formula & symmetry & functional & result & lab value \\
\hline
Sc$_{2}$Nb$_{3}$Si$_{3}$ & Amm2 & r²SCAN & formation energy relative to the convex hull 25 meV/atom; cohesive energy 5.91 eV per atom; DOS(E$_{F}$) 0.39 per eV per atom; Sommerfeld constant without mass enhancement 7.28 mJ/(mol K²); density 5.43 g/cm^3 & - \\
Rb$_{3}$ScPa$_{2}$Te$_{6}$ & C2/m & r2SCAN+rVV10 & formation energy relative to the convex hull 26 meV/atom; cohesive energy 4.19 eV per atom; DOS(E$_{F}$) 0.57 per eV per atom; Sommerfeld constant without mass enhancement 16.1 mJ/(mol K²); density 5.89 g/cm^3; formation energy with SOC -1.227 eV per atom & - \\
CrSi & P213 & r²SCAN & C$_{V}$ at 50 K 3.8 J/(mol K); C$_{V}$ at 100 K 17.6 J/(mol K); C$_{V}$ at 200 K 35.8 J/(mol K); C$_{V}$ at 298 K 42.6 J/(mol K); C$_{V}$ at 600 K 47.8 J/(mol K); C$_{V}$ at 1000 K 49.2 J/(mol K) & heat capacity 45.2 J/(mol K) (B20, 298 K) \\
1T-PdTe$_{2}$ & - & PBEsol + SOC & SC gap 0.15 meV; superconducting gap spread 60 %; London magnetic penetration depth 46 nm; coherence length 630 nm; electronic specific heat coefficient γ including electron-phonon enhancement 5.6 mJ/(K² mol of formula units); N(E$_{F}$) for both spins 0.52 per eV per atom & Sommerfeld coefficient 6 mJ/(mol K²) (from 0.4 to 3 K, from the normal state's heat capacity, on a single crystal) \\
La$_{2}$PdPt$_{4}$Ga$_{3}$ & P$\bar{4}$m2 & r²SCAN & formation energy relative to the convex hull 37 meV/atom; cohesive energy 5.33 eV per atom; DOS(E$_{F}$) 0.39 per eV per atom; Sommerfeld constant without mass enhancement 9.3 mJ/(mol K²); density 11.75 g/cm^3; formation energy with SOC -0.992 eV per atom & - \\
Sc$_{8}$CuTe$_{3}$ & Pm & r²SCAN & formation energy relative to the convex hull 10 meV/atom; cohesive energy 4.31 eV per atom; DOS(E$_{F}$) 0.84 per eV per atom; Sommerfeld constant without mass enhancement 23.8 mJ/(mol K²); density 4.83 g/cm^3; formation energy with SOC -0.731 eV per atom & - \\
TiNbSiC & P6$_{3}$mc & PBEsol+DMFT & electronic heat capacity coefficient 4.136 mJ/(mol K²) & - \\
Mn2Pd6Cu & Fmmm & r²SCAN & formation energy relative to the convex hull 12 meV/atom; cohesive energy 4.22 eV per atom; DOS(E$_{F}$) 0.43 per eV per atom; Sommerfeld constant without mass enhancement 9.09 mJ/(mol K²); density 10.37 g/cm^3 & - \\
SrPtCuSb2 & P4/nmm & r²SCAN & formation energy relative to the convex hull 36 meV/atom; cohesive energy 3.99 eV per atom; DOS(E$_{F}$) 0.28 per eV per atom; Sommerfeld constant without mass enhancement 3.25 mJ/(mol K²); density 8.50 g/cm^3; formation energy with SOC -0.687 eV per atom & - \\
MnW$_{2}$B$_{4}$ & Immm & PBEsol+DMFT & electronic heat capacity coefficient 41.832 mJ/(mol K²) & - \\
Fe$_{5}$Zn$_{2}$Al & I4/mmm & r²SCAN & formation energy relative to the convex hull 25 meV/atom; cohesive energy 3.82 eV per atom; DOS(E$_{F}$) 0.42 per eV per atom; Sommerfeld constant without mass enhancement 7.92 mJ/(mol K²); density 7.33 g/cm^3 & - \\
Sr$_{2}$Rh$_{2}$Al & Immm & r²SCAN & formation energy relative to the convex hull 59 meV/atom; cohesive energy 4.14 eV per atom; DOS(E$_{F}$) 0.47 per eV per atom; Sommerfeld constant without mass enhancement 5.55 mJ/(mol K²); density 5.87 g/cm^3 & - \\